Simulation summary

r2SCAN meta-GGA run on GaHg2NaF8 (space group P2/m) finished: cell volume per atom = 14.5 Å^3/atom
HSE06 hybrid DFT run on monoclinic hafnia (space group P2_1/c), at 6 gigapascals finished: cell volume per atom = 11.0 Å^3/atom [experimental value: HfO2 (P21/c) at ambient pressure: volume 11.53 Å³/atom (diffraction)]
r2SCAN meta-GGA run on AgF (silver(I) fluoride) (space group Pm-3m) finished: cell volume per atom = 13.2 Å^3/atom [experimental value: AgF (Fm-3m): volume 14.89 Å³/atom (diffraction)]
rev-vdW-DF2 run on Sc2CI2 (space group R-3m), started as R-3m finished: cell volume per atom = 23.0 Å^3/atom
r2SCAN meta-GGA run on Ca3AgAu (space group Pm) finished: cell volume per atom = 30.1 Å^3/atom
r2SCAN+U run on NiSi2O5 (space group P1) finished: cell volume per atom = 14.2 Å^3/atom
SevenNet-l3i5 (machine-learned potential) run on Pb2Ge3O8 (space group C2/m) finished: cell volume per atom = 14.3 Å^3/atom
r2SCAN meta-GGA run on Ga2MoSi (space group C2/c) finished: cell volume per atom = 17.9 Å^3/atom
r2SCAN meta-GGA run on IrCo (space group Pmma) finished: cell volume per atom = 12.6 Å^3/atom
r2SCAN+U+rVV10 run on MnPb2CsBr8 (space group P-1) finished: cell volume per atom = 33.0 Å^3/atom
PET-OMat-S (machine-learned potential) run on ordered Sn0.25Ge0.75Se0.5Te0.5 (space group Cm) finished: cell volume per atom = 27.4 Å^3/atom
r2SCAN meta-GGA run on Pt3Nb5 (space group Cmmm) finished: cell volume per atom = 16.8 Å^3/atom
DFT (PBEsol) run on GaInBP3 (space group P6_3mc), -1% equibiaxial strain in (0001) finished: cell volume per atom = 18.4 Å^3/atom
r2SCAN meta-GGA run on In3Ti9O2 (space group C2/m) finished: cell volume per atom = 15.7 Å^3/atom
DFT (PBEsol) run on Ga6Mo3Nb5Lu4C6 (space group Cm) finished: cell volume per atom = 14.9 Å^3/atom
r2SCAN+U run on VSrO3 (space group P-1) finished: cell volume per atom = 14.4 Å^3/atom [experimental value: VSrO3 (Pm-3m): volume 11.32 Å³/atom (diffraction)]